Q: What does r²SCAN+D3(BJ)-ATM give for a (110)-oriented surface of Cs2 F6 Ru1 Tl1 in Fm-3m, no. 225 (13.0 Å film)?
A: The maximum spin magnetic moment on a single atom is 0.725 Bohr magnetons.

Task: estimate the HSE06 hybrid DFT result for a (110)-oriented surface of Ga2 O7 V2 in C2/m, no. 12 (9.7 Å film).
Answer: maximum spin magnetic moment on a single atom 1.397 Bohr magnetons

Task: estimate the HSE06 hybrid DFT result for a (10-10)-oriented surface of Br3 Ce1 in P63/m, no. 176 (13.8 Å film).
Answer: maximum spin magnetic moment on a single atom 0.991 Bohr magnetons

Q: What does MS1 give for Dy2 O7 Si2 in C2/m, no. 12?
A: The maximum spin magnetic moment on a single atom is 4.792 Bohr magnetons.

Task: estimate the PBEsol+U result for a (100)-oriented surface of Ba2 Cu1 Ge2 O7 in P-421m, no. 113 (4.2 Å film).
Answer: maximum spin magnetic moment on a single atom 0.583 Bohr magnetons

In the lab, La2 Ni1 O6 Ti1 (P21/c) shows an ordered moment of 2.05 μB (for Ni, 1.5 K, neutron powder diffraction).
Q: What does HSEsol give for La2 Ni1 O6 Ti1 in R-3, no. 148 (remark: not the ground state)?
A: The maximum spin magnetic moment on a single atom is 1.725 Bohr magnetons.

Task: estimate the DFT (PBEsol) result for Fe2 Pd1 Te4 in C2/m, no. 12 (spins parallel).
Answer: maximum spin magnetic moment on a single atom 1.102 Bohr magnetons, electronic density of states near the Fermi level (within about 0.4 eV) 0.827 states/eV per atom and spin polarisation of the electronic states near the Fermi level -25.69 %

Task: estimate the AM05 result for BaFeSbO6 in P312 (on the lattice of BaRuSbO6).
Answer: maximum spin magnetic moment on a single atom 2.291 Bohr magnetons

Q: What does TASK give for B2 Cu1 O5 Ra1 in C2, no. 5?
A: The maximum spin magnetic moment on a single atom is 0.658 Bohr magnetons.

Experimentally, unstrained Ge1 Ni2 O4 (spinel, Fd-3m) has an ordered moment of 2.2 μB (for Ni, neutron diffraction).
Task: estimate the HSE06 hybrid DFT result for Ge1 Ni2 O4 in Fd-3m, no. 227 (-3% uniaxial strain along [110]).
Answer: maximum spin magnetic moment on a single atom 1.709 Bohr magnetons, ΔE vs. the undeformed cell 7.354 meV/atom and uniaxial stress σ (positive in tension) -7.790 GPa

Q: What does AM05 give for Ba3Hf2MnO9 in P-3m1?
A: The maximum spin magnetic moment on a single atom is 2.608 Bohr magnetons.

Q: What does r2SCAN meta-GGA give for Fe1 Lu1 O6 Sr2 in Fm-3m, no. 225 (-2% biaxial strain in the (001) plane) (remark: not the ground state)?
A: The maximum spin magnetic moment on a single atom is 2.530 Bohr magnetons, the ΔE vs. the undeformed cell is 12.37 meV/atom and the mean in-plane stress (negative in compression) is -7.859 GPa.

Q: What does HSE06+D3(BJ) give for a sheet of Cl6 Cu2 Mo1 in R-3, no. 148 (1 layer)?
A: The maximum spin magnetic moment on a single atom is 1.795 Bohr magnetons.

Measurements on Cr2 O6 Te1 (P42/mnm) find an ordered moment of 2.45 μB (for Cr, 4.2 K).
Task: estimate the r²SCAN0 result for Cr2 O6 Te1 in P42/mnm, no. 136 (spins ferromagnetic).
Answer: maximum spin magnetic moment on a single atom 2.900 Bohr magnetons

Q: What does r2SCAN meta-GGA give for Bi substituting for Sn in Sr4HgSn2 in R-3m (1 in 8)?
A: The maximum spin magnetic moment on a single atom is 0.047 Bohr magnetons.

In the lab, O1 S1 U1 (P4/nmm) shows an ordered moment of 2 μB (PbFCl type, for U).
Q: What does r2SCAN meta-GGA give for O1 S1 U1 in P4/nmm, no. 129?
A: The maximum spin magnetic moment on a single atom is 1.710 Bohr magnetons.

Q: What does HSE03 give for orthorhombic CuGeO3 (remark: not the ground state)?
A: The maximum spin magnetic moment on a single atom is 0.772 Bohr magnetons.

Experiment gives unstrained MnTe (NiAs type, P63/mmc) an ordered moment of 5 μB (for Mn).
Q: What does MS-PBEl give for zinc-blende MnTe (+1.5% biaxial strain in the (111) plane, other dimensions held)?
A: The maximum spin magnetic moment on a single atom is 4.465 Bohr magnetons.

Q: What does rVV10 give for NpO2F2 in R-3m (+3% uniaxial strain along [11-20], other dimensions held)?
A: The maximum spin magnetic moment on a single atom is 0.785 Bohr magnetons, the ΔE vs. the undeformed cell is 6.753 meV/atom and the uniaxial stress σ (positive in tension) is 4.474 GPa.

Q: What does r2SCAN meta-GGA give for Ca4 Cu1 O5 in I4/m, no. 87?
A: The maximum spin magnetic moment on a single atom is 0.618 Bohr magnetons.

Q: What does mBEEF give for Mn1 Se1 in P63/mmc, no. 194 (spins up-up-down-down) (remark: doubtful: it relaxed to a cell whose proportions differ from the given one's by over 8%)?
A: The maximum spin magnetic moment on a single atom is 4.439 Bohr magnetons and the energy relative to the ferromagnetically initialized state is -87.30 meV per Mn atom.